Calculated properties

At the PBEsol+DMFT level, AlTi (Pnma) shows an electronic heat capacity coefficient γ of 3.866 mJ/(mol K²).
According to PBEsol+DMFT, CuNi2Sn3 (R-3c) has an electronic heat capacity coefficient γ of 6.786 mJ/(mol K²).
According to PBEsol+DMFT, CInLa2Ni (P4/mmm) has an electronic heat capacity coefficient γ of 14.195 mJ/(mol K²).
At the PBEsol+DMFT level, Al4CoCuRu2 (Amm2) (lattice fixed to that of Ti4Ru2CoCu) shows an electronic heat capacity coefficient γ of 9.984 mJ/(mol K²).
At the PBEsol+DMFT level, B35 FeGe ((10-10) plane strained biaxially by +1.5%) shows an electronic heat capacity coefficient γ of 49.76 mJ/(mol K²). Experimentally, FeGe (P213) has a Sommerfeld coefficient of 10.6 mJ/(mol K²) (at low temperatures, from the heat capacity, on single crystals).
According to PBEsol+DMFT, Pd3NiSn2Sb6 (R-3) has an electronic heat capacity coefficient γ of 8.54 mJ/(mol K²).
According to PBEsol+DMFT, Co8FeNi3 (P-31m) has an electronic heat capacity coefficient γ of 185.2 mJ/(mol K²).
At the PBEsol+DMFT level, Mo2N (P-31m) shows an electronic heat capacity coefficient γ of 5.628 mJ/(mol K²).
According to PBEsol+DMFT, Co3Ge2 (R-3m) has an electronic heat capacity coefficient γ of 25.700 mJ/(mol K²).
According to PBEsol+DMFT, FeSi (Pm-3m) (-1.5% [001] uniaxial strain) has an electronic heat capacity coefficient γ of 1.636 mJ/(mol K²). In experiments on FeSi (cubic, P213), the Sommerfeld coefficient is 5.1 mJ/(mol K²) (linear term below 0.1 K, from defect-induced carriers).
At the PBEsol+DMFT level, a (110)-oriented surface of BaS3V (C222_1) (t_film = 11.4 Å) shows an electronic heat capacity coefficient γ of 28.950 mJ/(mol K²).
According to PBEsol+DMFT, Bi4HfNbSi4Zr2 (I4mm) has an electronic heat capacity coefficient γ of 11.60 mJ/(mol K²).